YPaBr8 (space group I-4) by HSE06 → theoretical least direct gap 2.19 eV
Tl2YSbS4 (space group R-3m) by HSE06 → theoretical least direct gap 0.99 eV
LiRhF4 (space group Cmmm) by HSE06 → theoretical least direct gap 3.84 eV
K2PtSb2 (space group Cmcm) by r2SCAN+rVV10 → theoretical least direct gap 0.40 eV
KSnAsS (space group P3m1) by HSE06 → theoretical least direct gap 0.83 eV
lithium aluminum disulfide (space group R-3m) by HSE06 → theoretical least direct gap 4.06 eV
half-Heusler lithium zinc arsenide (space group F-43m) by HSE06 → theoretical least direct gap 1.60 eV; vs measured: band gap = 1.5 eV (direct)
Sr3LaP3 (space group C2) by HSE06 → theoretical least direct gap 1.65 eV
chalcopyrite zinc tin phosphide (space group I-42d) by HSE06 → theoretical least direct gap 1.74 eV; vs measured: band gap = 1.45 eV (chalcopyrite, 300 K, direct, undoped)
lithium magnesium nitride (space group P3m1) by HSE06 → theoretical least direct gap 3.29 eV; vs measured: LiMgN (alloy, Fm-3m): band gap = 3.3 eV
MoONCl (space group P2_1/m) by HSE06 → theoretical least direct gap 2.24 eV
ZnGa2SiSb4 (space group I-4) by HSE06+D3 → theoretical least direct gap 0.85 eV, density 5.54 g/cm³, energy above competing phases 39 meV/atom
wurtzite GaAs (space group P63mc) by HSE06 → theoretical least direct gap 1.29 eV, density 5.23 g/cm³, energy above competing phases 11 meV/atom; vs measured: GaAs (zinc-blende, F-43m): density = 5.317 g/cm³ (X-ray density from lattice constant); GaAs (zincblende, F-43m): band gap = 1.42 eV (300 K, spectroscopic ellipsometry)
GaPO4 (space group I-4) by HSE06 → theoretical least direct gap 7.10 eV; vs measured: GaPO4 (P3121): band gap = 7.1 eV
Nb2VS4 (space group Pc) by r2SCAN+rVV10 → theoretical least direct gap 0.35 eV
KAs4O6I (space group P6/mmm) by HSE06 → theoretical least direct gap 4.19 eV